Computed values

With r2SCAN shifted to the HSE06 gap, we obtain for cesium strontium cadmium oxide (Cs2SrCd2O4) (C2/m) an index of refraction at 589 nm along a principal axis tilted 22° from a of 1.90, an index of refraction along b at a wavelength of 589 nm of 1.92 and a refractive index n for 589 nm light polarised at 64° to the c axis of 2.09.
With r2SCAN+U shifted to the HSE06 gap, we obtain for Fe3BO6 (Pnma) a RI at 589 nm (along a) of 2.29, an index of refraction along b at a wavelength of 589 nm of 2.31 and a n (E ∥ c, λ = 589 nm) of 2.24.
Calculations on thallium titanium sulfide (Tl2TiS3) (P2_1/m) with r2SCAN+rVV10 shifted to the HSE06 gap yield a refractive index n for 589 nm light polarised at 23° to the c axis of 3.60, an index of refraction along b at a wavelength of 589 nm of 4.06 and an index of refraction at 589 nm along a principal axis tilted 32° from a of 4.23.
Calculations on LuSc(BO3)2 (R-3) with r2SCAN shifted to the HSE06 gap yield a refractive index for 589 nm light polarised normal to the c axis of 1.83 and a n (E ∥ c, λ = 589 nm) of 1.77.
With r2SCAN shifted to the HSE06 gap, we obtain for the Cs-In-Ga compound Cs3InGa8 (I-4m2) a refractive index for 589 nm light polarised normal to the c axis of 3.77 and a n (E ∥ c, λ = 589 nm) of 5.77.
With r2SCAN+rVV10 shifted to the HSE06 gap, we obtain for C4H10INO (P21/c) a refractive index n for 589 nm light polarised at 5° to the c axis of 1.72, an index of refraction along b at a wavelength of 589 nm of 1.72 and a refractive index (589 nm, nearly ⊥ bc plane) of 1.76.
With r2SCAN shifted to the HSE06 gap, we obtain for CsPrCr2O8 (P-3m1) a refractive index for 589 nm light polarised normal to the c axis of 1.90 and a n (E ∥ c, λ = 589 nm) of 1.93.
With r2SCAN+rVV10 shifted to the HSE06 gap, we obtain for ReO3F (P2/c) an index of refraction along b at a wavelength of 589 nm of 2.12, a n (E ∥ c, λ = 589 nm) of 2.12 and a RI at 589 nm (along a) of 2.18.
Calculations on KCrTeO6 (P312) with r2SCAN shifted to the HSE06 gap yield a refractive index for 589 nm light polarised normal to the c axis of 2.21 and a n (E ∥ c, λ = 589 nm) of 1.97.
Calculations on FrPtIO6 (P312) with r2SCAN shifted to the HSE06 gap yield a refractive index for 589 nm light polarised normal to the c axis of 2.08 and a n (E ∥ c, λ = 589 nm) of 1.86.
With r2SCAN+rVV10 shifted to the HSE06 gap, we obtain for FrAgPuSe3 (Cmcm) a RI at 589 nm (along a) of 2.68, an index of refraction along b at a wavelength of 589 nm of 2.51 and a n (E ∥ c, λ = 589 nm) of 1.89.
With r2SCAN+rVV10 shifted to the HSE06 gap, we obtain for rubidium lithium plutonium sulfide (RbLiPuS3) (Cmcm) a RI at 589 nm (along a) of 3.34, an index of refraction along b at a wavelength of 589 nm of 2.22 and a n (E ∥ c, λ = 589 nm) of 3.22.
With r2SCAN+rVV10 shifted to the HSE06 gap, we obtain for lanthanum scandium telluride (LaSc3Te6) (P2_1/m) an index of refraction at 589 nm along a principal axis tilted 41° from a of 3.97, an index of refraction along b at a wavelength of 589 nm of 4.25 and a refractive index n for 589 nm light polarised at 22° to the c axis of 4.37.
Calculations on La4AuO4I3 (Amm2) with r2SCAN+rVV10 shifted to the HSE06 gap yield a RI at 589 nm (along a) of 2.51, an index of refraction along b at a wavelength of 589 nm of 2.51 and a n (E ∥ c, λ = 589 nm) of 2.43.
With r2SCAN shifted to the HSE06 gap, we obtain for Ba5Ru2O9Cl2 (P6_3/mmc) a refractive index for 589 nm light polarised normal to the c axis of 2.06 and a n (E ∥ c, λ = 589 nm) of 2.07.
Calculations on sodium actinium chromium oxide (NaAcCr2O8) (I-4m2) with r2SCAN shifted to the HSE06 gap yield a refractive index for 589 nm light polarised normal to the c axis of 2.04 and a n (E ∥ c, λ = 589 nm) of 2.16.
As measured, Bi2Ga4O9 (Pbam) has a refractive index of 2.089 (at 580 nm, least principal value, prism method) and a refractive index of 2.113 (at 580 nm, middle principal value, prism method). With r2SCAN shifted to the HSE06 gap, we obtain for mullite-type Bi2Ga4O9 a RI at 589 nm (along a) of 2.08, an index of refraction along b at a wavelength of 589 nm of 2.09 and a n (E ∥ c, λ = 589 nm) of 2.05.
With r2SCAN shifted to the HSE06 gap, we obtain for Rb4CeO4 (P-1) a refractive index n for 589 nm light polarised at 50° to the c axis of 1.76, an index of refraction at 589 nm along a principal axis tilted 19° from a of 1.77 and a refractive index n for 589 nm light polarised at 40° to the c axis of 1.79.
Calculations on CuN4S4Cl2 (Pnma) with r2SCAN+rVV10 shifted to the HSE06 gap yield a RI at 589 nm (along a) of 2.11, an index of refraction along b at a wavelength of 589 nm of 2.48 and a n (E ∥ c, λ = 589 nm) of 2.21.
Calculations on Mn3TeO8 (Cmc2_1) with r2SCAN+U shifted to the HSE06 gap yield a RI at 589 nm (along a) of 2.39, an index of refraction along b at a wavelength of 589 nm of 2.37 and a n (E ∥ c, λ = 589 nm) of 2.26.
Calculations on Ba2HgB2S6 (C2/m) with r2SCAN shifted to the HSE06 gap yield a refractive index n for 589 nm light polarised at 12° to the c axis of 2.37, an index of refraction at 589 nm along a principal axis tilted 13° from a of 2.53 and an index of refraction along b at a wavelength of 589 nm of 2.95.
With r2SCAN shifted to the HSE06 gap, we obtain for sodium strontium protactinium oxide (Na3Sr2PaO6) (C2/m) a RI (λ = 589 nm, ⊥ ab plane) of 1.75, a RI at 589 nm (along a) of 1.81 and an index of refraction along b at a wavelength of 589 nm of 1.81.
Calculations on CaTiO(PO4) (C2/c) with r2SCAN+U shifted to the HSE06 gap yield a RI (589 nm, ⊥ bc plane) of 1.74, an index of refraction along b at a wavelength of 589 nm of 1.81 and a n (E ∥ c, λ = 589 nm) of 1.93.
Calculations on Be4H7Cl (Pmn2_1) with r2SCAN shifted to the HSE06 gap yield a RI at 589 nm (along a) of 1.73, an index of refraction along b at a wavelength of 589 nm of 1.72 and a n (E ∥ c, λ = 589 nm) of 1.71.